Simulation summary

Within r2SCAN, ZrTaW<sub>4</sub> (No. 216) is found to have an E<sub>hull</sub> of 78 meV/atom, a cohesive energy of 7.64 eV atom⁻¹, a D(E<sub>F</sub>) of 0.42 per eV per atom, a bare Sommerfeld coefficient of 5.94 mJ/(mol K²), a mass density of 15.62 g cm⁻³ and a formation energy per atom including spin-orbit coupling of -0.043 eV atom⁻¹.
RuPd<sub>3</sub>As<sub>2</sub> (No. 72) was studied in r2SCAN, where its E<sub>hull</sub> equals 0.0 meV/atom, its cohesive energy equals 4.42 eV atom⁻¹, its D(E<sub>F</sub>) equals 0.13 per eV per atom, its bare Sommerfeld coefficient equals 1.92 mJ/(mol K²) and its mass density equals 9.93 g cm⁻³.
Within r2SCAN, Sr<sub>2</sub>InGa<sub>7</sub> (No. 115) is found to have an E<sub>hull</sub> of 12 meV/atom, a cohesive energy of 3.04 eV atom⁻¹, a D(E<sub>F</sub>) of 0.23 per eV per atom, a bare Sommerfeld coefficient of 5.4 mJ/(mol K²) and a mass density of 5.90 g cm⁻³.
Within r²SCAN+rVV10, a-Ta-Ge-Te-O (cation ratio Ta:Ge:Te = 71:5:24) (remark: a learned potential made the glass) is found to have a phonon entropy at room temperature of 2.50 k_B per atom and an energy of zero-point motion of 70.3 meV/atom.
Within r2SCAN, Cu<sub>3</sub>Si<sub>2</sub> (No. 166) is found to have an E<sub>hull</sub> of 184 meV/atom, a cohesive energy of 4.08 eV atom⁻¹, a D(E<sub>F</sub>) of 0.26 per eV per atom, a bare Sommerfeld coefficient of 3.10 mJ/(mol K²) and a mass density of 6.72 g cm⁻³.
Within r2SCAN, Sc<sub>2</sub>HfAl (No. 123) is found to have an E<sub>hull</sub> of 86 meV/atom, a cohesive energy of 4.70 eV atom⁻¹, a D(E<sub>F</sub>) of 0.91 per eV per atom, a bare Sommerfeld coefficient of 8.60 mJ/(mol K²), a mass density of 5.80 g cm⁻³ and a formation energy per atom including spin-orbit coupling of -0.197 eV atom⁻¹.
When CuTi2S4 (Fd-3m) is measured, the Sommerfeld coefficient is 23.87 mJ/(mol K²) (below 10 K, by relaxation calorimetry, on a polycrystal). rhombohedral CuTi<sub>2</sub>S<sub>4</sub> was studied in r2SCAN, where its E<sub>hull</sub> equals 22 meV/atom, its cohesive energy equals 4.92 eV atom⁻¹, its D(E<sub>F</sub>) equals 0.41 per eV per atom, its bare Sommerfeld coefficient equals 6.79 mJ/(mol K²) and its mass density equals 3.87 g cm⁻³.
Within r2SCAN, HoCuP<sub>2</sub> (No. 129) is found to have an E<sub>hull</sub> of 22 meV/atom, a D(E<sub>F</sub>) of 0.21 per eV per atom, a bare Sommerfeld coefficient of 1.96 mJ/(mol K²) and a mass density of 7.28 g cm⁻³.
As measured, NbN (phase not stated) at ambient pressure has a Sommerfeld coefficient of 2.6 mJ/(mol K²) (low-temperature specific heat). Within PBEsol+DMFT, NbN (No. 225) (at 1.5 GPa) is found to have a Sommerfeld constant of 2.374 mJ/(mol K²).
Within r2SCAN, Sc2RuAl (Fm-3m) is found to have a lowest ω<sub>opt</sub>(Γ) (< 0 if imaginary) of 131.6 cm^-1, an average linear thermal expansion coefficient at room temperature of 9.222 ppm/°C, a mean Gruneisen parameter ⟨γ⟩ (300 K) of 1.512, a constant-pressure heat capacity (Cp) at room temperature of 93.88 J/(mol K) and a S_298.15 of 118.52 J/(mol K).
Within r²SCAN+U, Mg(VO)<sub>2</sub>(PO<sub>4</sub>)<sub>2</sub> (No. 14) is found to have a C<sub>v</sub>(50 K) of 22 J/(mol K), a C<sub>v</sub>(100 K) of 82 J/(mol K), a C<sub>v</sub>(200 K) of 183 J/(mol K), a C<sub>v</sub>(298 K) of 243 J/(mol K), a C<sub>v</sub>(600 K) of 324 J/(mol K) and a C<sub>v</sub>(1000 K) of 354 J/(mol K).
CrMo<sub>2</sub>S<sub>4</sub> (No. 15) was studied in r2SCAN, where its E<sub>hull</sub> equals 15 meV/atom, its cohesive energy equals 4.68 eV atom⁻¹, its D(E<sub>F</sub>) equals 0.13 per eV per atom, its bare Sommerfeld coefficient equals 2.10 mJ/(mol K²) and its mass density equals 5.31 g cm⁻³.
CaNb<sub>6</sub>Sn<sub>6</sub> (No. 191) was studied in r2SCAN, where its E<sub>hull</sub> equals 0.0 meV/atom, its cohesive energy equals 4.92 eV atom⁻¹, its D(E<sub>F</sub>) equals 0.38 per eV per atom, its bare Sommerfeld coefficient equals 11.6 mJ/(mol K²), its mass density equals 7.71 g cm⁻³ and its formation energy per atom including spin-orbit coupling equals -0.284 eV atom⁻¹.
Ba<sub>3</sub>RhZn<sub>2</sub> (No. 62) was studied in r2SCAN, where its E<sub>hull</sub> equals 28 meV/atom, its cohesive energy equals 2.69 eV atom⁻¹, its D(E<sub>F</sub>) equals 0.77 per eV per atom, its bare Sommerfeld coefficient equals 10.92 mJ/(mol K²) and its mass density equals 5.21 g cm⁻³.
As measured, unstrained CoSi (B20, P213) has a Sommerfeld coefficient of 1.1 mJ/(mol K²). CsCl-type CoSi (No. 221) (uniaxial [001] strain of +1%, laterally clamped) was studied in PBEsol+DMFT, where its Sommerfeld constant equals 6.736 mJ/(mol K²).
amorphous Sn49In31Al20 oxide was studied in r²SCAN+rVV10 (remark: a learned potential made the glass), where its phonon entropy at room temperature equals 2.31 k_B per atom and its energy of zero-point motion equals 70.4 meV/atom.
EuRh<sub>2</sub>Ge<sub>2</sub> (No. 139) was studied in r2SCAN, where its E<sub>hull</sub> equals 0.0 meV/atom, its cohesive energy equals 5.06 eV atom⁻¹, its D(E<sub>F</sub>) equals 0.49 per eV per atom, its bare Sommerfeld coefficient equals 5.75 mJ/(mol K²) and its mass density equals 9.11 g cm⁻³.
UCo<sub>6</sub>Ge<sub>6</sub> (No. 191) was studied in r2SCAN, where its E<sub>hull</sub> equals 122 meV/atom, its cohesive energy equals 4.49 eV atom⁻¹, its D(E<sub>F</sub>) equals 0.42 per eV per atom, its bare Sommerfeld coefficient equals 12.7 mJ/(mol K²), its mass density equals 9.82 g cm⁻³ and its formation energy per atom including spin-orbit coupling equals -0.103 eV atom⁻¹.
SrSi<sub>6</sub>N<sub>8</sub> (No. 44) was studied in first-order quasi-harmonic phonons in HSE06 (with r²SCAN's k-mesh correction), where its HSE06 direction-averaged linear CTE at room temperature equals 3.2 ppm/°C, its average linear CTE (300–1000 K, HSE06) equals 4.6 ppm/°C, its HSE06 Grüneisen parameter γ at room temperature equals 0.74, its isochoric temperature derivative of pressure at room temperature from the HSE06 hybrid functional equals 1.51 MPa/K, its HSE06 bulk modulus (Reuss average) at room temperature equals 154.8 GPa and its C<sub>p</sub>(300 K) from HSE06 equals 218 J/(mol K).
amorphous germanium-silicon-tellurium-selenium (27 at.% Ge, 24 at.% Si, 23 at.% Te and 26 at.% Se) was studied in r²SCAN+rVV10 (remark: a learned potential made the glass), where its phonon entropy at room temperature equals 4.45 k_B per atom and its energy of zero-point motion equals 33.3 meV/atom.
Ti<sub>3</sub>Nb<sub>3</sub>Sn<sub>2</sub> (No. 155) was studied in r2SCAN, where its E<sub>hull</sub> equals 44 meV/atom, its cohesive energy equals 5.26 eV atom⁻¹, its D(E<sub>F</sub>) equals 1.26 per eV per atom, its bare Sommerfeld coefficient equals 23.76 mJ/(mol K²), its mass density equals 7.49 g cm⁻³ and its formation energy per atom including spin-orbit coupling equals -0.282 eV atom⁻¹.
Within r2SCAN, Ti4Zn5Ga2 (P2/m) is found to have an E<sub>hull</sub> of 109 meV/atom, a cohesive energy of 3.15 eV atom⁻¹, a D(E<sub>F</sub>) of 0.49 per eV per atom, a bare Sommerfeld coefficient of 12.6 mJ/(mol K²) and a mass density of 6.44 g cm⁻³.
Within r2SCAN, L12 FePd3 (Pm-3m) is found to have a phonon entropy at 50 K of 14.0 J/(mol K), a phonon entropy at 100 K of 48.8 J/(mol K), a phonon entropy at 200 K of 105.2 J/(mol K), a phonon entropy at 298 K of 142.4 J/(mol K), a phonon entropy at 600 K of 210.4 J/(mol K) and a phonon entropy at 1000 K of 260.8 J/(mol K).
Within PBEsol+DMFT, Lu<sub>5</sub>FeAg<sub>4</sub> (No. 123) (cell parameters taken from Sc<sub>5</sub>FeAg<sub>4</sub>) is found to have a Sommerfeld constant of 15.56 mJ/(mol K²).